First-principles data

Task: estimate the r2SCAN result for Zr3V5Bi [Ama2].
Answer: bulk modulus 106 GPa

Task: estimate the r2SCAN result for Zr5BBi3 [P63/mcm].
Answer: bulk modulus 108 GPa

Task: estimate the r2SCAN+rVV10 result for Y5Bi4Se [I4/m].
Answer: bulk modulus 64 GPa

Task: estimate the r2SCAN result for Si7As5 [P2/m].
Answer: bulk modulus 34 GPa

Q: What does r2SCAN+rVV10 give for C17H23NO4 [P1]?
A: The bulk modulus is 15 GPa.

Task: estimate the r2SCAN result for BaVAsO6 [P312].
Answer: bulk modulus 111 GPa

Q: What does r2SCAN give for Y4Co3Ga16 [P4/mmm]?
A: The bulk modulus is 97 GPa.

Q: What does r2SCAN+rVV10 give for Sn3SbSe6 [P21/m]?
A: The bulk modulus is 32 GPa.

Q: What does r2SCAN give for FeSn3 [I41/acd]?
A: The bulk modulus is 58 GPa.

Task: estimate the PBEsol result for Sc3Pt2Al [Immm].
Answer: bulk modulus 117 GPa

Task: estimate the r2SCAN result for Nb2W4C3N3 [P3m1].
Answer: bulk modulus 363 GPa

Task: estimate the PBEsol result for La2Al2SeS3 [Pm].
Answer: bulk modulus 68 GPa

Q: What does r2SCAN give for YbZnIn [P63/mmc]?
A: The bulk modulus is 54 GPa.

Task: estimate the r2SCAN result for Li5GaS4 [P21/m].
Answer: bulk modulus 36 GPa

Q: What does r2SCAN give for La4Co3O9 [Pnma]?
A: The bulk modulus is 134 GPa.

Q: What does PET-MAD-S 1.6 (machine-learned potential) give for BaCdZn2 [R3m]?
A: The bulk modulus is 39 GPa.

Task: estimate the r2SCAN result for Sc6RhIn2 [P-62m].
Answer: bulk modulus 74 GPa

Q: What does r2SCAN give for V12MnGe3 [Pmmm]?
A: The bulk modulus is 179 GPa.

Q: What does r2SCAN give for TiVCAs [P63mc]?
A: The bulk modulus is 197 GPa.

Q: What does r2SCAN give for SrZnSn3 [I4mm]?
A: The bulk modulus is 47 GPa.

Q: What does r2SCAN+rVV10 give for Cs3Al2P3 [P21/m]?
A: The bulk modulus is 28 GPa.

Q: What does r2SCAN+rVV10 give for InSe [P-3m1]?
A: The bulk modulus is 28 GPa.
Experiment gives InSe (3-layer polytype, R3m) a bulk modulus of 35 GPa (ultrasonic measurement).

Q: What does r2SCAN give for Ag2HfSn [P4/mmm]?
A: The bulk modulus is 107 GPa.

Task: estimate the r2SCAN result for K3NaBe2F8 [P-3m1].
Answer: bulk modulus 39 GPa